Computed values

monoclinic Cs2TlInBr6 [P2_1/c] / r2SCAN+rVV10 / energy above the ground-state hull: 23 meV/atom / cohesion energy: 3.00 eV/atom / ρ_calc: 4.69 g/cm³ / spin-orbit-corrected formation energy per atom: -1.434 eV/atom
tetragonal Ga2SiTe [I-42d] / HSEsol, of the electrons alone, at long wavelengths / birefringence: 0.030 / RI: 3.402
orthorhombic ZrTiCu [Cmmm] / GGA-PBEsol / E_f: -0.09 eV/atom
monoclinic MoNiB [P2_1/m] / r²SCAN / real permittivity ε′ at 633 nm: 6.0 / imaginary part of the dielectric constant at a wavelength of 633 nm: 32
orthorhombic Sr3Si5 [Cmcm] / r²SCAN / DOS at the Fermi level: 0.39 per eV per atom
tetragonal Ta4BeSi3As4 [P-4m2] / r²SCAN / E_f: -0.47 eV/atom
tetragonal Y4Pd3Al16 [P4/mmm] / r²SCAN / ħω_p (intraband, unscreened): 3.07 eV / lowest principal unscreened plasma frequency: 1.94 eV / lowest-energy plasmon: 15.41 eV / solar absorptance at zero transmittance: 42 % / visible light transmission (VLT) through a 10 nm film: 16 % / hyperbolic window width: 0.00 eV
C8H4CuN2O4 [Pnma] / r2SCAN+rVV10 / stiffness coefficient c11: 75.2 GPa / stiffness coefficient c12: 14.0 GPa / stiffness coefficient c13: 26.0 GPa / stiffness coefficient c22: 129 GPa / stiffness coefficient c23: 3.0 GPa / stiffness coefficient c33: 41.1 GPa
rhombohedral Ca2InRh3O8 [R3m] / r2SCAN+SOC / r2SCAN E_g w/ SOC: 0.67 eV
triclinic NbW3(PO4)6 [P1] / r2SCAN+U / linear pressure coefficient of E_g: 23.2 meV/GPa / computed band gap volume deformation potential: -1.52 eV / computed V(∂E_g^dir/∂V): -1.42 eV / d ln M/d ln V: 0.08 / inverse volume compressibility: 65.3 GPa
NbRhGe [F-43m], +0.5% uniaxial strain along [110] / DFT-LDA / strain energy: 0.271 meV/atom / uniaxial stress (tension positive): 1.085 GPa
tetragonal Sc2MoInC [P4/mmm] / r²SCAN / reflectance at 450 nm: 44 % / reflectance at 550 nm: 46 % / reflectance at 633 nm: 55 % / reflectance at 650 nm: 57 %
LaFe2SnO6 [P1], at 600 K / r2SCAN+U / lattice thermal conductivity κ_L: 2.4 W/m·K / k_L (no isotope scattering): 2.4 W/m·K / κ_L at 100 nm grain size: 1.9 W/m·K / phonon thermal diffusivity: 0.75 mm²/s / constant-volume volumetric heat capacity ρc_v: 3.15 MJ/(m³ K) / heat-capacity-weighted mean anharmonic linewidth relative to frequency (%): 5.7
hexagonal molybdenum ditelluride (0001) with a SrZn2As2(0001) overlayer / r2SCAN+rVV10 with HSE06 band edges / ΔE_v (SrZn2As2 relative to MoTe2): 0.784 eV / ΔE_c (SrZn2As2 relative to MoTe2): 0.663 eV
tetragonal BaNi2As2 [I4/mmm] / r²SCAN / ħω_p (intraband, unscreened): 4.56 eV / lowest principal unscreened plasma frequency: 2.79 eV / lowest-energy plasmon: 12.85 eV / solar absorptance at zero transmittance: 48 % / visible light transmission (VLT) through a 10 nm film: 48 % / hyperbolic window width: 0.00 eV [measured: plasma energy = 4.33 eV (single crystal, in the basal plane, 300 K, reflectance)]
tetragonal TbSb2O4Cl [P4/mmm] / r²SCAN / effective mass of holes in the a–b plane: 0.68 m0 / hole effective mass along the c axis: 1.6 m0
Fr3Ru2O8 [R-3m] / r²SCAN / shortest Ru–O bond length: 1.74 Å / shortest Fr–O bond length: 3.13 Å
tetragonal Mn3Co4Si [I4/mmm] / r²SCAN / average volume per atom: 11.2 Å³/atom
SrTiO3 glass, vacant Sr site (Va_Sr) / HSE (remark: this method missed its lab check; a learned potential made the glass) / standard deviation over sites of the vertical charge transition level above the VBM, charge -1 to -2: 0.09 eV
Ti6FeSb2 [P-62m] / r²SCAN / volume-normalized absorption cross section of a small nanosphere in water (400–700 nm): 13 μm²/μm³ / volume-normalized absorption cross section of a small nanosphere in water (700–1350 nm): 4.7 μm²/μm³
CmClF2 [Cmcm] / r²SCAN / E_f: -3.70 eV/atom
trigonal SrZnBiH [P3m1] / HSE / ω_max(Γ) in HSE06 without LO-TO splitting: 1256 cm⁻¹ / band strength A of the most intense infrared absorption with the HSE06 hybrid functional: 3977 km/mol per formula unit / volume-normalized sum of all IR mode intensities calculated with HSE06: 78.56 km/mol per Å³ / HSE06 IR intensity ratio I_max/ΣI: 56 % / HSE06 frequency of the most intense IR mode: 646 cm⁻¹
rhombohedral Ta3AsP6O24 [R3] / HSE / computed minimum direct band gap: 3.97 eV / computed electronic band gap E_g with SOC included: 3.91 eV / computed spin-orbit-corrected direct band-gap energy: 3.91 eV
TlSrSCl [R3m] / r2SCAN+rVV10 / electron density-of-states effective mass: 3.3 m0 / 300 K effective density of conduction-band states N_C: 1.5e+20 cm^-3 / ΔE to next CB: 0.88 eV / hole effective mass: 1.0 m0 / valence band DOS mass: 1.1 m0 / valence band effective density of states N_v at room temperature: 3e+19 cm^-3